DFT results

monoclinic ZnGeAsP (Cc, no. 9), Ge_Zn by r²SCAN with HSE06 band edges (remark: further charges may be stable) -> E_ZPL (hole capture, initial charge +1) 0.92 eV, E_rel (h⁺ capture at q = +1) 0.16 eV, mean energy of the phonons coupled to hole capture by a centre of charge +1 28 meV, lower bound on the Huang–Rhys factor S for hole capture in charge state +1 5.7, classical barrier ΔE_b for non-radiative hole capture in the +1 charge state 0.93 eV, luminescence peak if a centre of charge +1 captures a hole radiatively 0.77 eV
monoclinic HgWO₃F₂ (P2₁/m, no. 11) by r²SCAN -> n(F 2p) per atom summed over filled states 5.6, barycentre of the filled part of the F 2p band referenced to the valence band edge E_v -3.00 eV
monoclinic YCrBr₆ (C2, no. 5) by r²SCAN+U+rVV10 -> electron mass 7° off the [101] direction 1.4 mₑ, electron m* (∥ b) 4.7 mₑ, electron mass 6° off the [101̄] direction 20 mₑ
monoclinic sodium metastannate (C2/c, no. 15) by r²SCAN -> static relative permittivity 6
monoclinic KLiVCl₆ (C2, no. 5) by r²SCAN+U+rVV10 -> V magnetic moment 0.98 μ_B
Si2(CN2)N2 (Aea2), Cr on C's site by r²SCAN with HSE06 band edges -> E_ZPL (hole capture, initial charge -1) 3.66 eV, E_rel (h⁺ capture at q = -1) 1.86 eV, mean energy of the phonons coupled to hole capture by a centre of charge -1 68 meV, classical barrier ΔE_b for non-radiative hole capture in the -1 charge state 0.44 eV, luminescence peak if a centre of charge -1 captures a hole radiatively 1.80 eV, PL band width W(300 K) for hole capture by the -1 state 0.90 eV
fcc Al(111)/orthorhombic RuGa₂(111), coincidence cell 3 by r²SCAN+rVV10 with HSE06 band edges (remark: this method failed a lab check: a barrier's change between two metals on one substrate) -> n-type barrier height 0.794 eV, p-type barrier height -0.205 eV
rock-salt CaTe (Fm-3m), +3% biaxial strain in the (110) plane by rSCAN -> calculated energy gap 1.9 eV [measured: unstrained CaTe (Fm-3m): optical gap = 4.1 eV]
BaPd2Al (Pmmn) by GGA-PBEsol -> softest optical mode frequency at q = 0 (negative if unstable) 57.89 cm⁻¹, total EPC strength λ 0.235, electron MFP at 300 K 12.31 nm
Fm-3m NiSi2(111) on Fd-3m C(111) by r²SCAN+rVV10 with HSE06 band edges (remark: this method failed a lab check: a barrier's change between two metals on one substrate) -> n-type barrier height 4.31 eV, p-type barrier height 0.994 eV
orthorhombic palladium diselenide (Pnnm, no. 58) by r²SCAN -> average Bader volume of Pd 17.3 Å^3, average Bader volume of Se 22.6 Å^3
orthorhombic KCuS (Pnma, no. 62) by r²SCAN+rVV10 -> mean Bader charge on potassium atoms 0.82 e, mean Bader charge on copper atoms 0.25 e, mean Bader charge on sulfur atoms -1.07 e